Calculated properties

Co-Pd compound Co₇Pd (Fm3̄m, cubic) | r2SCAN + SOC | spin-only magnetisation 1.73 T
ZnBe₃Te₄ (zinc beryllium telluride) (Pmn2₁, orthorhombic), hydrogen interstitial (Hᵢ) | the study of a defect in HSE06 (with r2SCAN's lattice and size correction) | E_C − E_D (HSE06) 1.85 eV | acceptor transition level of the defect above the valence band maximum (HSE06) 0.73 eV | HSE06 energy separation between the deepest defect level and the nearest band edge 0.73 eV | HSE06 ΔE_form(H_i, q = +1) at the top of the valence band with the chemical potential taken from H₂ gas 1.46 eV
Ca₂Ni₄GeSb₃ (P4̄m2, tetragonal) | r²SCAN | absolute value of eQV_zz/h at the germanium nucleus 47.0 MHz | max. NQR freq. (Ge) 7.83 MHz
Bi₃InS₆ (bismuth indium sulfide) (R3m, rhombohedral) | r2SCAN + SOC (remark: The undoped crystal's own electrons and holes change the coefficient by 10 μV/K or more up to 10¹⁸ per cm³ at 600 K and up to 10¹⁹ at 900 K, and the second set's often at heavier doping and lower temperature too. Those values, of which some even have their sign reversed, hang on the gap, and on giving electrons and holes the same relaxation time. r2SCAN usually makes a gap too narrow. HSE06 gives these bands a gap of 0.81 eV) | Seebeck coefficient at zero doping and T = 300 K -472 μV/K | Seebeck coefficient at zero doping and T = 600 K -304 μV/K
Cr₄GeTe₈ (F4̄3m, cubic) | r2SCAN+rVV10 | √⟨u²⟩ per Cartesian component for Cr at 0 K 0.046 angstrom | √⟨u²⟩ per Cartesian component for Ge at 0 K 0.043 angstrom | √⟨u²⟩ per Cartesian component for Te at 0 K 0.040 angstrom
BaLa2F8 (C2/m) | r²SCAN | occupation n_5p per Ba atom 5.9 | occupied Ba 5p band center relative to the valence band maximum -9.00 eV | occupation n_5d per La atom 0.9 | occupied La 5d band center relative to the valence band maximum -2.22 eV | occupation n_4f per La atom 0.2 | occupied La 4f band center relative to the valence band maximum -1.43 eV
Pb₃Sn₂S₂Se₃ (R3m, rhombohedral), -1.5% (112̄0) biaxial strain, out-of-plane dimension fixed | r²SCAN (remark: without LO-TO splitting) | highest optical phonon frequency at Γ 228 cm⁻¹
Mg-Ni-Al compound MgNi₂Al (Fm3̄m, cubic), (110)-oriented surface, 8.3 Å thick | r²SCAN | work function φ 4.36 eV
Ga₇Te₁₀ (gallium telluride) (R32, rhombohedral), tellurium-site aluminum (Al_{Te}) (site 1 of 5), 1 out of 20 | GGA-PBEsol | computed largest gap near E_F 0.488 eV | computed electronic gap between occupied and empty levels 0.000 eV
LaN₂ (lanthanum nitride) (Fm3̄m, cubic), (110)-oriented surface, 4.1 Å thick | GGA-PBEsol | average DOS within approximately ±0.2 eV of the Fermi level 0.798 states/eV per atom
RbKH₂Br₄ (I422, tetragonal) | r2SCAN+rVV10 | occupation n_4p per Br atom 5.5 | occupied Br 4p band center relative to the valence band maximum -0.98 eV
Sr16Al24O48TeSe3 (F-43m) | r²SCAN | formation energy -3.23 eV/atom
ilmenite CdSnO₃ | r²SCAN | minimum optical phonon frequency ω_min at the Γ point (imaginary modes negative) 108.7 cm⁻¹ | mean κ_lat (T = 300 K) 8.410 W m-1 K-1 | lattice contribution to the thermal conductivity normal to the c axis at room temperature 9.359 W m-1 K-1 | c-axis component of the lattice thermal conductivity tensor at room temperature 6.513 W m-1 K-1 | κ_l,avg (300 K, no isotope scattering) 8.537 W m-1 K-1
CaCdUF₈ (calcium cadmium uranium fluoride) (I4̄m2, tetragonal) | r2SCAN+U | valence band effective density of states N_v at room temperature 2.4e+21 cm^-3 | separation of the two highest valence bands in the VBM spin channel 0.00 eV
Mg₁₄CdZnO₁₆ (magnesium cadmium zinc oxide) (Pmmm, orthorhombic) | r²SCAN | V/N 9.6 Å³ per atom
Y-Sc-Ga compound YScGa₂ (Amm2, orthorhombic) | MS-B86bl | formation energy -0.68 eV/atom
Mg-Ag-In compound MgAg₂In (Fm3̄m, cubic), Ta as a dilute alloying solute | r²SCAN (remark: it replaces Ag; with a chemical potential of -0.16 eV for the replaced atom) | E_sol relative to the pure solute element 1.62 eV
KScCrCl₆ (potassium scandium chromium chloride) (C2/c, monoclinic) | r2SCAN+U+rVV10 | local magnetic moment on Cr 3.45 μ_B
LiTiCoH₆ (lithium titanium cobalt hydride) (F4̄3m, cubic) | r²SCAN | Curie temp. 663 K | mean-field critical temperature 937 K | Weiss constant θ 830 K | bandwidth of spin-wave excitations 806 meV | spin wave stiffness parameter D_sw 691 meV Å² | exchange stiffness coefficient 9.2 pJ/m
LaSe₂ (lanthanum selenide) (P4/nmm, tetragonal), hole transport | r2SCAN + SOC (remark: The undoped crystal's own electrons and holes change the coefficient by 10 μV/K or more up to 10²⁰ per cm³ at 300 K, up to 10²¹ at 600 K and up to 10²¹ at 900 K, and the second set's often at heavier doping and lower temperature too. Those values hang on the overlap, and on giving electrons and holes the same relaxation time. r2SCAN can close a real gap) | Seebeck coefficient α for a doping density of 1e+20/cm³ at 900 K 2 μV/K
CsSr₂PaS₅ (cesium strontium protactinium sulfide) (Immm, orthorhombic) | r2SCAN+rVV10 | formation energy -2.07 eV/atom
YCr₂GeSi (I4mm, tetragonal) | DFT-LDA (remark: not the ground state) | average DOS within approximately ±0.2 eV of the Fermi level 0.967 states/eV per atom | spin polarization near E_F 41.65 % | largest on-site spin moment 0.472 μ_B
ScTlS₂ (scandium thallium sulfide) (R3̄m, rhombohedral) | PET-MAD-S 1.6 (machine-learned potential) | minimum optical phonon frequency ω_min at the Γ point (imaginary modes negative) 47.22 cm⁻¹ | mean κ_lat (T = 300 K) 2.141 W m-1 K-1 | lattice contribution to the thermal conductivity normal to the c axis at room temperature 2.842 W m-1 K-1 | c-axis component of the lattice thermal conductivity tensor at room temperature 0.738 W m-1 K-1 | κ_l,avg (300 K, no isotope scattering) 2.148 W m-1 K-1
MnCoGe (Pnma), at 600 K | r²SCAN (remark: metallic, and in good metals electrons carry most of the heat; by PBEsol, their part is 22 W/(m K) at 300 K; the lattice part leaves out scattering by electrons, so may be too high) | lattice thermal conductivity (k_L) 2.9 W m-1 K-1 | lattice thermal conductivity without isotope scattering 2.9 W m-1 K-1 | lattice thermal conductivity κ_L for 100 nm grains 2.4 W m-1 K-1 | lattice contribution to the thermal diffusivity 0.93 mm²/s | volumetric heat capacity at constant volume 3.12 MJ/(m³ K) | heat-capacity-weighted anharmonic linewidth (% of frequency) 2.6
Ca2MnTcN4 (Pmmn) | r²SCAN | d_NN(Tc–N) 1.81 angstrom | d_NN(Mn–N) 1.97 angstrom | d_NN(Ca–N) 2.37 angstrom
Ag-Ir-Cu-Al compound Ag₂IrCuAl₂ (F222, orthorhombic) | HSE | computed band gap 0.00 eV
Bi₂Te₂Se/antimonene heterobilayer | r2SCAN+rVV10 (remark: unreliable, as it has next to no gap) | adhesion energy 13.1 meV/Å² | d_interlayer 3.64 angstrom | interface dipole barrier 0.0421 eV
LiPN₂ (Pna2₁, orthorhombic) | r²SCAN | V/N 9.3 Å³ per atom [measured: LiPN2 (I-42d): volume 9.31 Å³/atom (diffraction)]
FeScO₃ (iron scandium oxide) (P6₃cm, hexagonal) | r2SCAN+U | occupation n_3d per Fe atom 5.7 | occupied Fe 3d band center relative to the valence band maximum -5.91 eV | occupation n_3d per Sc atom 1.1 | occupied Sc 3d band center relative to the valence band maximum -3.02 eV | occupation n_2p per O atom 5.1 | occupied O 2p band center relative to the valence band maximum -2.91 eV
CoGaGe (cobalt gallium germanide) (F4̄3m, cubic) | r²SCAN | density of states at the Fermi level 0.61 per eV per atom
CuAu(101)/orthorhombic perovskite-structured LaInO₃(100) | r2SCAN+rVV10 (remark: this method failed a lab check: a work of adhesion's change between two substrates) | interfacial work of separation 1.19 J/m2 | W_ad (capped at 2γ_metal) 1.19 J/m2 | contact angle θ 99 degrees
YAg2InO4 (P-3m1) | r2SCAN shifted to the HSE06 gap | computed optical absorption onset relative to E_g 1.47 eV | threshold energy for direct absorption of 10 per micrometer 4.74 eV | direct absorption coefficient at 589 nm 0.00 per μm | ideal solar conversion efficiency of a 0.5 micron thick PV cell without phonon-assisted absorption 1.1 %